First-principles data

Task: estimate the DFT-HSE06 result for monoclinic rubidium copper nickel fluoride (Rb2Cu2NiF6) (space group C2/m).
Answer: magnitude of the largest Ni magnetic moment within atomic spheres 1.75 μB

Q: What does DFT-r2SCAN give for Ca2Mg3Ag (space group P63/mmc)?
A: The silver 4d occupation number per atom is 9.9 and the mean energy of the filled silver 4d states measured from the Fermi level is -4.88 eV.

Task: estimate the DFT-r2SCAN result for hexagonal BaPd2Ga intermetallic (space group P63/mmc).
Answer: ΔH_f -0.7 eV/atom

Q: What does HSE12s give for CoSb2-type IrN2 ([010] axis strained uniaxially by +0.5%)?
A: The calculated lowest direct band-gap energy E_dir is 1.763 eV.

Q: What does DFT-r2SCAN give for fluorite-type H2Zr?
A: The optical dielectric constant (real part, 633 nm) is -1.6 and the ε_2 at 633 nm is 19.

Q: What does DFT (LDA) give for rhombohedral AgCl6MnSnTl (space group R3) (in the TlAgMnSnBr6 lattice)?
A: The largest local magnetic moment (spin contribution) is 4.248 μB.

Q: What does DFT-r2SCAN give for Sr3PtAu2 (space group Cmmm)?
A: The calculated bandgap is 0.0 eV.

Q: What does GFN1-xTB (tight binding) give for monoclinic Al4AsGa2P5 (space group Cm) (biaxially strained by +3% in the (001) plane)?
A: The E_strain is 13.64 meV/atom and the average in-plane stress (σ_xx + σ_yy)/2 (tensile > 0) is 3.239 GPa.

Q: What does DFT-HSE06 give for orthorhombic HfPtPd2 intermetallic (space group Cmcm)?
A: The density of states N(E) averaged over approximately E_F ± 0.4 eV is 0.205 states/eV per atom.

Q: What does DFT-r2SCAN give for rhombohedral V2Fe3Ru3 intermetallic (space group R3m)?
A: The ħω_p is 3.10 eV, the root mean square (RMS) electron velocity on the Fermi surface is 4.94 ×10⁵ m/s, the resistivity–mean free path product (ρλ) is 26.2 ×10⁻¹⁶ Ω m², the lowest plasma frequency ω_p is 3.07 eV, the ω_p,max is 3.12 eV and the electrical resistivity times electron mean free path (ρ·λ) for transport along the best axis is 26.0 ×10⁻¹⁶ Ω m².

Q: What does DFT-HSE06 give for SrMoS4 (space group I41/amd) (+4.5% biaxial strain in the (001) plane)?
A: The calculated lowest direct band-gap energy E_dir is 2.099 eV, the m_h* (harmonic average over directions) is 1.918 mₑ, the E_strain is 10.88 meV/atom and the average in-plane stress (σ_xx + σ_yy)/2 (tensile > 0) is 1.213 GPa.

Q: What does r2SCAN+rVV10 give for LaBiOSe2 (space group P4/nmm) (remark: has imaginary modes; without LO-TO splitting)?
A: The highest-frequency Γ mode without LO–TO splitting is 467 1/cm.

Q: What does DFT-HSE06 give for the (10-1) face of monoclinic O7P2V (space group P21) (outermost layer O (out of 3 O), subsurface O, P2O, 2 O (out of 3 O) and O, from the bulk band edges)?
A: The E_vac − E_VBM is 11.2 eV.

Task: estimate the DFT-r2SCAN result for ZnTiSb2O6 (space group P1).
Answer: zinc 3d occupation number per atom 9.9, zinc 3d band centre (filled states only, valence band top at zero) -4.86 eV, titanium 3d occupation number per atom 2.0, titanium 3d band centre (filled states only, valence band top at zero) -3.59 eV, antimony 5s occupation number per atom 1.6 and antimony 5s band centre (filled states only, valence band top at zero) -6.14 eV

Task: estimate the DFT-PBEsol result for Co3Ir (space group Imm2).
Answer: electrical resistivity along the a axis at room temperature 13 μΩ·cm, ρ (I ∥ b) at room temperature 22 μΩ·cm and c-axis resistivity at room temperature 20 μΩ·cm

Task: estimate the DFT-HSE06 result for triclinic NaO3P (space group P-1).
Answer: calculated minimum vertical gap between the valence and conduction bands 7.33 eV and calculated E_gap with SO coupling 7.20 eV

Task: estimate the DFT-r2SCAN result for cubic rubidium lithium zinc fluoride (Rb4LiZn3F12) (space group Im-3m).
Answer: d ln M/d ln V 0.08 and B 61.3 GPa

Task: estimate the DFT-PBEsol result for TiS3 (space group P21/m) (remark: without LO-TO splitting).
Answer: highest-frequency Γ mode without LO–TO splitting 537 1/cm
In the lab, TiS3 (P21/m) shows a highest zone-centre phonon of 556 cm⁻¹ (monoclinic, 300 K, Raman spectroscopy).

Task: estimate the r2SCAN+rVV10 with HSE06 band edges result for tetragonal Pb2ZrTiO6(110) [perovskite (100)] on top of cubic InP(100).
Answer: valence band offset ΔE_v (positive if lower in InP) -1.04 eV

Q: What does r2SCAN+rVV10 with HSE06 band edges give for Br on Se's site in Al2Se3 (space group Cc) (site 4a at 0.14 0.42 0.36, in the growth that favours it most)?
A: The formation energy (E_F = E_g/2) is 0.39 eV.

Q: What does DFT-HSE06 give for SnSiGe2 (space group P3m1) (+3% uniaxial strain along [1-100])?
A: The V/N is 25 Å^3/atom.

Q: What does DFT-r2SCAN give for cubic BaNbO6SrY (space group F-43m)?
A: The CBM effective mass is 0.77 mₑ.

Task: estimate the r2SCAN+rVV10 with HSE06 band edges result for a S atom occupying an As lattice site in hexagonal calcium arsenide (CaAs) (space group P-62m) (Wyckoff position 4h (1/3, 2/3, 0.22), at the chemical potential limit that most favours the defect).
Answer: defect formation energy of the -1 charge state for E_F at the valence band edge 0.91 eV

Q: What does DFT-HSE06 give for trigonal potassium zirconium oxide (K4Zr5O12) (space group P-3m1)?
A: The calculated minimum vertical gap between the valence and conduction bands is 4.64 eV.